DFT results

Task: estimate the r²SCAN result for MgRh6Al5 (space group Immm, no. 71).
Answer: ΔE_hull 0.0 meV per atom, E_coh per atom 5.47 eV/atom, DOS at the Fermi level 0.13 per eV per atom, Sommerfeld constant without mass enhancement 3.8 mJ/(mol K²) and ρ_calc 8.04 g/cc

Task: estimate the r²SCAN result for Ba3In2Ga2Ge4 (space group P-3m1, no. 164).
Answer: ΔE_hull 39 meV per atom, E_coh per atom 3.46 eV/atom, DOS at the Fermi level 0.31 per eV per atom, Sommerfeld constant without mass enhancement 8.1 mJ/(mol K²) and ρ_calc 5.73 g/cc

Q: What does r2SCAN+U give for Co(SO4)F (space group P-1, no. 2)?
A: The S_vib(50 K) is 8.4 J/(mol K), the S_vib(100 K) is 30.1 J/(mol K), the S_vib(200 K) is 79.8 J/(mol K), the S_vib(298 K) is 121.8 J/(mol K), the S_vib(600 K) is 217.0 J/(mol K) and the S_vib(1000 K) is 298.9 J/(mol K).

Q: What does PBEsol with the coupling to phonons give for fcc Zr?
A: The Sommerfeld coefficient is 7.79 mJ/(mol K²).
As measured, Zr (P63/mmc) has a Sommerfeld coefficient of 2.77 mJ/(mol K²).

Q: What does r²SCAN give for Co4Ni15Pd (space group P4/mmm, no. 123)?
A: The ΔE_hull is 29 meV per atom, the E_coh per atom is 4.62 eV/atom, the DOS at the Fermi level is 1.04 per eV per atom, the Sommerfeld constant without mass enhancement is 49.0 mJ/(mol K²) and the ρ_calc is 9.35 g/cc.

Task: estimate the PBEsol+DMFT result for a (100)-oriented surface of TbNiSb2 (space group P4/nmm, no. 129) (t_film = 4.3 Å).
Answer: linear specific heat coefficient γ 6.564 mJ/(mol K²)

Task: estimate the r²SCAN result for NiPdCu4 (space group P4/mmm, no. 123).
Answer: ΔE_hull 60 meV per atom, E_coh per atom 4.06 eV/atom, DOS at the Fermi level 0.35 per eV per atom, Sommerfeld constant without mass enhancement 4.92 mJ/(mol K²) and ρ_calc 9.79 g/cc

Q: What does PBEsol+DMFT give for TiCoGe (space group P-62m, no. 189) (uniaxially strained by -2.4% along [11-20])?
A: The linear specific heat coefficient γ is 8.073 mJ/(mol K²).

Task: estimate the r²SCAN result for Ba2NiPt4Ge3 (space group P-4m2, no. 115).
Answer: ΔE_hull 102 meV per atom, E_coh per atom 4.98 eV/atom, DOS at the Fermi level 0.53 per eV per atom, Sommerfeld constant without mass enhancement 12.4 mJ/(mol K²), ρ_calc 10.82 g/cc and formation enthalpy with spin-orbit coupling -0.652 eV/atom

Q: What does r²SCAN give for Sr2CaBiO6 (space group R-3, no. 148)?
A: The ΔE_hull is 98 meV per atom, the E_coh per atom is 4.72 eV/atom, the DOS at the Fermi level is 0.65 per eV per atom, the Sommerfeld constant without mass enhancement is 15.2 mJ/(mol K²), the ρ_calc is 5.69 g/cc and the formation enthalpy with spin-orbit coupling is -2.171 eV/atom.

Q: What does PBEsol+DMFT give for MnCo3 (space group P63/mmc, no. 194) ((0001) biaxial strain, ε = -2%)?
A: The linear specific heat coefficient γ is 33.476 mJ/(mol K²).

Task: estimate the r²SCAN result for Fe4Co (space group Fmmm, no. 69).
Answer: ΔE_hull 44 meV per atom, E_coh per atom 4.74 eV/atom, DOS at the Fermi level 0.47 per eV per atom, Sommerfeld constant without mass enhancement 5.60 mJ/(mol K²) and ρ_calc 8.14 g/cc

Task: estimate the r²SCAN result for MnRh2Zn (space group P4/mmm, no. 123).
Answer: ΔE_hull 6 meV per atom, E_coh per atom 4.35 eV/atom, DOS at the Fermi level 0.64 per eV per atom, Sommerfeld constant without mass enhancement 6.08 mJ/(mol K²) and ρ_calc 10 g/cc

Q: What does PBEsol+DMFT give for B20 MnSi (space group P213) (+2.25% biaxial strain in the (001) plane)?
A: The linear specific heat coefficient γ is 14.666 mJ/(mol K²).
In the lab, unstrained MnSi (P213) shows a Sommerfeld coefficient of 38 mJ/(mol K²) (early sample of moderate quality, heat capacity).

Task: estimate the PBEsol+DMFT result for RuNi5 (space group Amm2, no. 38).
Answer: linear specific heat coefficient γ 63.36 mJ/(mol K²)

Task: estimate the r2SCAN, harmonic result for BaZr(BO3)2 (space group R-3c).
Answer: upper-to-lower edge frequency ratio of the lowest phonon band gap (r2SCAN, 1 if no gap) 1.1, ZPVE (r²SCAN) 92.3 meV per atom and vibrational entropy S_vib at 298 K (r2SCAN) 189 J/(mol K)

Q: What does r²SCAN give for LaPdPtIn (space group P63mc, no. 186)?
A: The ΔE_hull is 10 meV per atom, the E_coh per atom is 4.98 eV/atom, the DOS at the Fermi level is 0.49 per eV per atom, the Sommerfeld constant without mass enhancement is 4.64 mJ/(mol K²), the ρ_calc is 10.45 g/cc and the formation enthalpy with spin-orbit coupling is -0.938 eV/atom.

Task: estimate the PBEsol+DMFT result for HfNbMo2 (space group Fm-3m).
Answer: linear specific heat coefficient γ 12.080 mJ/(mol K²)

Q: What does PBEsol+DMFT give for Ta4FeCu3 (space group Pmmm, no. 47)?
A: The linear specific heat coefficient γ is 21.752 mJ/(mol K²).

Q: What does PBEsol+DMFT give for Sr2HfNbS6 (space group P4/mmm)?
A: The linear specific heat coefficient γ is 6.58 mJ/(mol K²).

Task: estimate the PET-OMAD-S (machine-learned potential) result for BeO (space group P42/mnm).
Answer: softest optical mode frequency at q = 0 (negative if unstable) 163.1 cm-1, mean linear thermal expansivity at 300 K 4.534 ×10⁻⁶ K⁻¹, basal-plane linear expansion coefficient α⊥ at 300 K 0.498 ×10⁻⁶ K⁻¹, linear thermal expansivity along c at 300 K 12.61 ×10⁻⁶ K⁻¹, overall Grueneisen parameter (T = 300 K) 0.873 and Cp at 300 K 26.60 J/(mol K)
In the lab, BeO (P63mc) shows a linear thermal expansion coefficient of 9 10⁻⁶/K (average value), a linear thermal expansion coefficient of 7.1 10⁻⁶/K (in the basal plane, 301 to 525 K), a linear thermal expansion coefficient of 6.7 10⁻⁶/K (along c, 301 to 747 K), a Grüneisen parameter of 1.19 (298 K) and a heat capacity of 25 J/(mol K) (ceramic, BeO > 99%).

Task: estimate the r²SCAN result for Pd4Ag3Au2 (space group C2/m, no. 12).
Answer: ΔE_hull 12 meV per atom, E_coh per atom 3.63 eV/atom, DOS at the Fermi level 0.33 per eV per atom, Sommerfeld constant without mass enhancement 6.93 mJ/(mol K²), ρ_calc 13.02 g/cc and formation enthalpy with spin-orbit coupling -0.095 eV/atom

Task: estimate the r²SCAN result for Fe3RhIr6 (space group P21/m, no. 11).
Answer: ΔE_hull 42 meV per atom, E_coh per atom 6.31 eV/atom, DOS at the Fermi level 0.73 per eV per atom, Sommerfeld constant without mass enhancement 17.2 mJ/(mol K²), ρ_calc 17.39 g/cc and formation enthalpy with spin-orbit coupling -0.101 eV/atom

Q: What does r²SCAN give for Cu2CdSiS4 (space group I-42m, no. 121)?
A: The softest optical mode frequency at q = 0 (negative if unstable) is 60.85 cm-1, the mean linear thermal expansivity at 300 K is 8.694 ×10⁻⁶ K⁻¹, the overall Grueneisen parameter (T = 300 K) is 1.093, the Cp at 300 K is 177.92 J/(mol K) and the entropy S at T = 298.15 K is 241.68 J/(mol K).